First-principles data

Compound & Symmetry & Case & measured & Theory & Result \\
\hline
orthorhombic YCoMn & Pmma & - & - & PBEsol+DMFT & Sommerfeld constant 14.604 mJ/(mol K²) \\
chalcopyrite InAlAs₂ & - & - & - & r2SCAN+rVV10 & 50 K vibrational entropy 16.4 J/(mol K); 100 K vibrational entropy 45.2 J/(mol K); 200 K vibrational entropy 94.4 J/(mol K); 298 K vibrational entropy 129.2 J/(mol K); 600 K vibrational entropy 195.6 J/(mol K); 1000 K vibrational entropy 246.0 J/(mol K) \\
Ti3AlO & Cmcm & (110) surface, 5.8 Å film & - & PBEsol+DMFT & Sommerfeld constant 17.405 mJ/(mol K²) \\
tetragonal Cu₂ZrSb₂O₄Se₂ & I4/mmm & - & - & DFT-r2SCAN & formation energy relative to the convex hull 101 meV per atom; cohesive energy 4.62 eV per atom; DOS at the Fermi level 0.008 per eV per atom; unrenormalized Sommerfeld coefficient γ_0 0.20 mJ/(mol K²); ρ_calc 6.99 g/cm³; formation energy per atom including spin-orbit coupling -1.428 eV per atom \\
rhombohedral NbHfCN & R3m & - & - & PBEsol+DMFT & Sommerfeld constant 3.484 mJ/(mol K²) \\
hexagonal Ba₇Pt₃ & P6₃mc & - & - & DFT-r2SCAN & formation energy relative to the convex hull 64 meV per atom; cohesive energy 3.73 eV per atom; DOS at the Fermi level 0.65 per eV per atom; unrenormalized Sommerfeld coefficient γ_0 15.2 mJ/(mol K²); ρ_calc 6.38 g/cm³; formation energy per atom including spin-orbit coupling -0.564 eV per atom \\
monoclinic NbSe₂S & P2₁/m & - & - & r2SCAN+rVV10 & formation energy relative to the convex hull 21 meV per atom; cohesive energy 4.65 eV per atom; DOS at the Fermi level 0.29 per eV per atom; unrenormalized Sommerfeld coefficient γ_0 2.76 mJ/(mol K²); ρ_calc 5.77 g/cm³ \\
monoclinic MgInSn & P2/m & - & - & DFT-r2SCAN & formation energy relative to the convex hull 99 meV per atom; cohesive energy 2.49 eV per atom; DOS at the Fermi level 0.43 per eV per atom; unrenormalized Sommerfeld coefficient γ_0 3.06 mJ/(mol K²); ρ_calc 5.82 g/cm³; formation energy per atom including spin-orbit coupling -0.032 eV per atom \\
HfZrCo4 & F-43m & - & - & PBEsol+DMFT & Sommerfeld constant 27.612 mJ/(mol K²) \\
CeRuSi & P4/nmm & - & Sommerfeld coefficient 219.9 mJ/(mol K²) & DFT-r2SCAN & formation energy relative to the convex hull 9 meV per atom; cohesive energy 5.81 eV per atom; DOS at the Fermi level 1.00 per eV per atom; unrenormalized Sommerfeld coefficient γ_0 7.08 mJ/(mol K²); ρ_calc 7.31 g/cm³ \\
monoclinic Ba₅SrPt₃ & P2/m & - & - & DFT-r2SCAN & formation energy relative to the convex hull 4 meV per atom; cohesive energy 3.94 eV per atom; DOS at the Fermi level 0.33 per eV per atom; unrenormalized Sommerfeld coefficient γ_0 7.02 mJ/(mol K²); ρ_calc 5.88 g/cm³; formation energy per atom including spin-orbit coupling -0.666 eV per atom \\
monoclinic Ca₇PtGa₁₆Se₁₆S₁₆ & P2 & element: Pt & - & a learned potential, harmonic, on a structure that the potential relaxed and DFT didn't & ω_upper/ω_lower of the lowest phonon gap (MLIP, 1 if none) 1.04; zero-point energy from a machine-learned potential 35.2 meV per atom; harmonic lattice entropy at 298 K from ML force field phonons 1803 J/(mol K); centroid of the Pt partial VDOS from a machine-learned force field (MLFF) 118 1/cm; single-axis rms vibrational amplitude of platinum at 298 K with a machine learning interatomic potential 0.087 Å \\
cubic ScIrPtSn & F-43m & - & - & DFT-r2SCAN & formation energy relative to the convex hull 149 meV per atom; cohesive energy 5.77 eV per atom; DOS at the Fermi level 0.58 per eV per atom; unrenormalized Sommerfeld coefficient γ_0 5.44 mJ/(mol K²); ρ_calc 13.3 g/cm³; formation energy per atom including spin-orbit coupling -0.716 eV per atom \\
monoclinic ZnAsF₅ & C2/c & - & - & DFT-r2SCAN & 50 K vibrational entropy 21.7 J/(mol K); 100 K vibrational entropy 62.3 J/(mol K); 200 K vibrational entropy 135.8 J/(mol K); 298 K vibrational entropy 191.8 J/(mol K); 600 K vibrational entropy 303.1 J/(mol K); 1000 K vibrational entropy 389.9 J/(mol K) \\
rhombohedral Li₄PaNp₃Te₈ & R-3m & - & - & r2SCAN+rVV10 & cohesive energy 4.23 eV per atom; DOS at the Fermi level 0.22 per eV per atom; unrenormalized Sommerfeld coefficient γ_0 8.3 mJ/(mol K²); ρ_calc 7.02 g/cm³ \\
tetragonal Ba₂MgGa₃Sn₄ & P-4m2 & - & - & DFT-r2SCAN & formation energy relative to the convex hull 47 meV per atom; cohesive energy 3.18 eV per atom; DOS at the Fermi level 0.28 per eV per atom; unrenormalized Sommerfeld coefficient γ_0 6.7 mJ/(mol K²); ρ_calc 5.86 g/cm³; formation energy per atom including spin-orbit coupling -0.446 eV per atom \\